{"formula": "Heusler ScNi2Sn", "xc": "DFT (r2SCAN)", "calculated energy gap [eV]": 0.00}
{"formula": "Na2NiP2", "sg": "Cmcm, no. 63", "xc": "hybrid DFT (HSE06)", "calculated smallest valence-to-conduction band separation at the same k-point [eV]": 1.28}
{"formula": "rhombohedral Sb", "sg": "R-3m, no. 166", "case": "under 1 GPa pressure", "xc": "DFT-PBEsol", "a-axis lattice constant [Å]": 4.302, "c [Å]": 10.94, "density [g/cm³]": 6.916, "mean nearest-neighbour (NN) spacing [Å]": 2.917, "shortest Sb–neighbor distance in the first coordination shell [Å]": 2.917, "d_max from Sb to its first coordination shell [Å]": 2.917, "lab value": "Sb (A7, R-3m) at ambient pressure: a = 4.3, c = 11.24 Å (hexagonal axes); Sb (α, R-3m) at ambient pressure: density = 6.68 g/cm³"}
{"formula": "BiSb3Se2Te4", "sg": "Pm", "case": "sheet, 1 layer", "xc": "PET-OMat-S+D3(BJ) (machine-learned potential)", "cleaving energy [J/m^2]": 0.40}
{"formula": "Sm2WSiO8", "sg": "I-4m2, no. 119", "xc": "DFT (r2SCAN)", "density [g/cm³]": 6.30, "formation energy with respect to competing phases [meV/atom]": 60}
{"formula": "CaYAlO4", "sg": "I4mm, no. 107", "xc": "hybrid DFT (HSE06)", "calculated energy gap [eV]": 5.14}
{"formula": "AlB2-type TiB2", "sg": "P6/mmm, no. 191", "xc": "DFT-PBEsol", "DOS within ~0.2 eV of EF [states/eV per atom]": 0.125, "arithmetic mean of the Voigt and Reuss shear moduli [GPa]": 269.7, "Hill-averaged Young's modulus [GPa]": 604.6, "C11 [GPa]": 675.7, "C12 [GPa]": 71.31, "C13 [GPa]": 111.3, "lab value": "shear modulus = 249 GPa (ceramic), Young's modulus = 550 GPa (ceramic, hot-pressed), C11 = 671 GPa (hexagonal), C12 = 48.98 GPa (single crystal, 300 K), C13 = 95.25 GPa (single crystal, 300 K)"}
{"formula": "ordered Ta0.5Nb0.5N", "sg": "Amm2, no. 38", "case": "ordered Amm2 structure with 58% unlike-atom pairs", "xc": "DFT (r2SCAN)", "DOS within ~0.4 eV of EF [states/eV per atom]": 0.070}
{"formula": "Na2H6SeSO10", "sg": "P1, no. 1", "xc": "DFT (r2SCAN)", "static k value": 4.9}
{"formula": "Rh2ZrIn", "sg": "Fm-3m", "xc": "DFT-PBE", "density [g/cm³]": 9.90, "cohesive energy of the solid [eV/atom]": 5.71, "total DOS at the Fermi energy [per eV per atom]": 1.07}
{"formula": "Lu6WO12", "sg": "R-3, no. 148", "xc": "DFT (r2SCAN)", "ΔHf [eV/atom]": -3.60}
{"formula": "CaTa2O6", "sg": "P-31m, no. 162", "xc": "DFT (r2SCAN)", "ΔHf [eV/atom]": -3.24}